DFT results

SrZnO2 (space group Pnma) by r²SCAN -> calculated direct band gap 2.78 eV; vs experiment: SrZnO2 (Pnma): band gap = 3.95 eV (nanostructure, optical absorption edge)
fluorite-type AuIn2 by GGA-PBE -> mean atomic volume 25 A^3/atom; vs experiment: volume = 22.91 Å³/atom (diffraction)
BiMn2O2(PO4) (space group Cmcm) by r2SCAN+U -> net magnetic moment μ 0.0 Bohr magnetons per atom
lithium nickel oxide (LiNiO2) (space group #12) by a learned potential, quasi-harmonic to first order, on a structure that the potential relaxed and DFT didn't -> average linear thermal expansion coefficient at 300 K (machine-learning potential) 14.2 ppm/K, mean linear thermal expansion coefficient from 300 to 1000 K predicted by a machine-learning potential 16.8 ppm/K, mean Grüneisen constant at 300 K using a machine-learned force field 1.47, αV KT (300 K, ML potential) 5.48 MPa/K
CoNbTe2 (space group #14) by r2SCAN+rVV10 -> site magnetic moment (max.) 1.23 Bohr magnetons, saturation magnetisation μ_0M_s 0.00 T, abs((N_↑ − N_↓)/(N_↑ + N_↓)) at EF 0.0 %, lowest energy among non-FM spin configurations, referenced to FM -8 meV per magnetic atom
ZrWN (space group #156) by PET-MAD-S 1.6 (machine-learned potential) -> min. optical phonon freq. at Γ (imag. as negative) 41.57 cm^-1
CdSn5Te6 (space group #160) by r2SCAN+rVV10 -> net magnetic moment μ 0.0 Bohr magnetons per atom
FeAu3Cl6 (space group R-3) by r2SCAN+rVV10 -> ΔEf -0.6 eV/atom
technetium dioxide (TcO2) (space group #14) by r²SCAN -> density ρ 6.67 g/cc, energy above the convex hull of competing phases -233 meV per atom, cohesive energy 5.65 eV/atom; vs experiment: density = 6.9 g/cm³
B2NAs (space group #115), +2% biaxial strain in the (100) plane by GGA-PBEsol -> mean atomic volume 10 A^3/atom
Pb3SnTi2O9 (space group P4/mmm) by GGA-PBE -> mean atomic volume 13 A^3/atom
AgMgF3 (space group R-3) by the Bethe-Salpeter equation (on r2SCAN's bands) -> BSE-calculated electron–hole binding energy of the lowest-lying spin-singlet exciton 1.696 eV, energy of the first bright exciton relative to the lowest singlet exciton 1482 meV, total oscillator strength of the lowest bright exciton 0.12 per nm³, exciton singlet–triplet splitting 412.4 meV
NbSbO4 (space group #52) by r²SCAN -> density ρ 5.58 g/cc, energy above the convex hull of competing phases -30 meV per atom, cohesive energy 5.69 eV/atom; vs experiment: NbSbO4 (stibiocolumbite, Pna21): density = 5.68 g/cm³ (calculated from unit cell, X-ray)
Na3AuS2 (space group R-3c) by r2SCAN+rVV10 -> net magnetic moment μ 0.0 Bohr magnetons per atom
Pd4Sn7Bi (space group #15) by r²SCAN -> net magnetic moment μ 0.0 Bohr magnetons per atom
Mg4Rh3Sb (space group #229) by r²SCAN -> density ρ 6.72 g/cc, energy above the convex hull of competing phases 213 meV per atom, cohesive energy 3.55 eV/atom, N(EF) 0.65 per eV per atom
LiMg2In2 (space group R-3m) by r2SCAN+rVV10 -> net magnetic moment μ 0.0 Bohr magnetons per atom
B1 lanthanum monosulfide, +1% biaxial strain in the (001) plane by GGA-PBEsol -> density ρ 5.700 g/cc, mean nearest-neighbour (NN) spacing 2.897 Å, shortest S–neighbor distance in the first coordination shell 2.897 Å, longest S–neighbour distance in the first coordination sphere 2.932 Å, strain perpendicular to the (001) plane -0.207 %; vs experiment: unstrained LaS (cubic, Fm-3m): density = 5.61 g/cm³ (298 K)
TlInGe2Se6 (space group #1) by r2SCAN+rVV10 -> calculated band gap Eg 2.1 eV; vs experiment: TlInGe2Se6 (trigonal, R3): band gap = 2.38 eV
wurtzite-stannite Ag2ZnGeS4 by HSE -> calculated band gap Eg 1.9 eV; vs experiment: Ag2ZnGeS4 (phase not stated): band gap = 2.5 eV (powder)
NbRuSi (space group #216) by LDA -> min. optical phonon freq. at Γ (imag. as negative) 206.1 cm^-1
iridium diphosphide (IrP2) (space group #205) by r²SCAN -> net magnetic moment μ 0.0 Bohr magnetons per atom
AuAl (space group Fd-3m) by SCAN -> N(E) within ~0.2 eV of EF 0.536 states/eV per atom, ⟨vF⟩ 7.847 10⁵ m/s
B2 ruthenium aluminide (space group #221), -2.25% biaxial strain in the (111) plane by GGA-PBE -> calculated band gap Eg 0.0 eV; vs experiment: unstrained RuAl (Pm-3m): band gap = 0 eV (metallic, no gap)
AlB2-type zirconium diboride, +1.6% uniaxial strain along [11-20] by GGA-PBEsol -> lattice parameter c 3.493 Å, density ρ 6.131 g/cc, mean nearest-neighbour (NN) spacing 2.053 Å, shortest B–neighbor distance in the first coordination shell 1.817 Å, longest B–neighbour distance in the first coordination sphere 1.844 Å, ⟨ε⊥⟩ -0.238 %; vs experiment: unstrained ZrB2 (AlB2 type, P6/mmm): density = 6.09 g/cm³ (X-ray density); unstrained ZrB2 (P6/mmm): a = 3.167, c = 3.529 Å
LiCrVF6 (space group #163) by GGA-PBE -> mean atomic volume 11 A^3/atom
Cs3AuPbGe3 (space group #11) by r2SCAN+rVV10 -> ΔEf -0.3 eV/atom
YMgZn (space group #189) by r²SCAN -> density ρ 4.37 g/cc, energy above the convex hull of competing phases -35 meV per atom, cohesive energy 2.75 eV/atom, N(EF) 0.71 per eV per atom
B1 zirconium nitride by PET-OMAD-S (machine-learned potential) -> isotropic shear modulus μ (Hill approximation) 134.1 GPa, Hill Young's modulus EH 339.1 GPa, elastic modulus C11 530.4 GPa, elastic modulus C12 94.76 GPa, elastic modulus C44 95.86 GPa, ν_VRH 0.265; vs experiment: shear modulus = 157 GPa (cubic rocksalt), Young's modulus = 510 GPa (fcc), C11 = 471 GPa (295 K, neutron scattering), C12 = 88 GPa (rock salt), C44 = 138 GPa (rock salt), Poisson's ratio = 0.25
EuCdSi (space group #186) by r²SCAN -> density ρ 6.77 g/cc, cohesive energy 3.10 eV/atom, N(EF) 0.16 per eV per atom
CrTc (space group #221) by r²SCAN -> modulus of elasticity in shear 97 GPa, Young modulus 258 GPa
Sc3S4 (space group #221) by r2SCAN+rVV10 -> density ρ 3.21 g/cc, energy above the convex hull of competing phases 110 meV per atom, cohesive energy 5.70 eV/atom, N(EF) 0.21 per eV per atom